Within r2SCAN, G-phase Ti6Ni7Al16 is found to have a shear modulus of 104 GPa and a Young's modulus of 251 GPa. Within PET-OMat-S (machine-learned potential), ordered CdS0.1Se0.1Te0.8 [C2/m] (remark: without LO-TO splitting) is found to have a highest zone-center phonon frequency of 214 cm-1. Within HSE06, BaSc2Ag3 [P4/mmm] is found to have a formation energy of -0.20 eV/atom. HoAgSe2 [P212121] was studied in r2SCAN, where its elastic constant (C44) equals 29.6 GPa, its elastic constant (C55) equals 28.9 GPa and its elastic constant (C66) equals 23.3 GPa. Within rVV10, potassium iodide [Fm-3m] (remark: without LO-TO splitting) is found to have a highest zone-center phonon frequency of 110 cm-1. As measured, KI (Fm-3m) has a highest zone-centre phonon of 101 cm⁻¹ (film, far-infrared transmission). Sr2NiAgSn4 [Amm2] was studied in r2SCAN, where its wavelength (dip in reflectance) equals 650 nm and its reflectance (dip in reflectance) equals 43 %. La3CS2 [C2/c] was studied in r2SCAN, where its field gradient Vzz (C) equals 1.09 ×10²¹ V/m², its field gradient's asymmetry (C) equals 0.35, its field gradient Vzz (S) equals -0.54 ×10²¹ V/m², its field gradient's asymmetry (S) equals 0.89, its quadrupole coupling size (S) equals 0.903 MHz and its highest NQR line (S) equals 0.508 MHz. A (001) film of Y2O3 (about 13 Å thick) was studied in LDA, where its electron affinity equals 1.93 eV.